## Mg8PbSi3 in Pm-3m
LDA results
volume per atom: 22 Å^3/atom

## antifluorite Na2S in Fm-3m
PBEsol results
volume per atom: 23 Å^3/atom
experiment: volume = 23.39 Å³/atom (diffraction)

## TlAuS2 in P4/mbm
HSE06 results
calculated band gap: 0.4 eV

## NiIn2SnO6 in P-6m2
PBEsol results
calculated band gap: 0.0 eV

## KBeAs in P6_3/mmc
r²SCAN results
volume per atom: 23 Å^3/atom

## ZnPt(CN)4 in P-42m
r²SCAN results
volume per atom: 16 Å^3/atom

## Ca3La8N9H2(130) surface in P-1
r2SCAN+rVV10 results
work function Φ: 2.2 eV

## CdZrO3 in Pnma
r²SCAN results
theoretical density: 6.62 g/cm^3
energy above the convex hull of competing phases: 39 meV per atom
E_coh: 5.77 eV/atom

## Au3I2Br in Cmme
HSE06 results
calculated smallest valence-to-conduction band separation at the same k-point: 2.23 eV

## YGaPb in P-62m
PBEsol results
minimum optical phonon frequency ω_min at the Γ point (imaginary modes negative): 29.60 cm^-1

## neutral OV center in 3C-SiC with a back C atom under (−0.6, −0.6, −2)% strain
r2SCAN results
zero-phonon transition energy: 1.364 eV
Huang-Rhys factor S: 1.45
radiative time constant τR: 22.7 ns

## BiIr2NbS8 in Pmn2_1, two-dimensional (2D) nanosheet, thickness 1 layer
r2SCAN+D3(BJ) results
E_form: -0.6 eV/atom

## NaTl3 in I4/mmm
r²SCAN results
theoretical density: 9.37 g/cm^3
energy above the convex hull of competing phases: 5 meV per atom
E_coh: 1.93 eV/atom
D(EF): 0.50 per eV per atom

## alpha-MgH2 in P4_2/mnm, +0.5% strain applied along the [110] axis
SCAN results
calculated smallest valence-to-conduction band gap at the same k-point: 5.202 eV

## zinc blende CdSe in F-43m, biaxially strained by +0.5% in the (001) plane
bond-order (force field) results
volume per atom: 28 Å^3/atom
experiment: unstrained CdSe (P63mc): volume = 28.05 Å³/atom (diffraction)

## YRh2Si2 in I4/mmm
r²SCAN results
theoretical density: 7.17 g/cm^3
energy above the convex hull of competing phases: -101 meV per atom
E_coh: 6.06 eV/atom
D(EF): 0.45 per eV per atom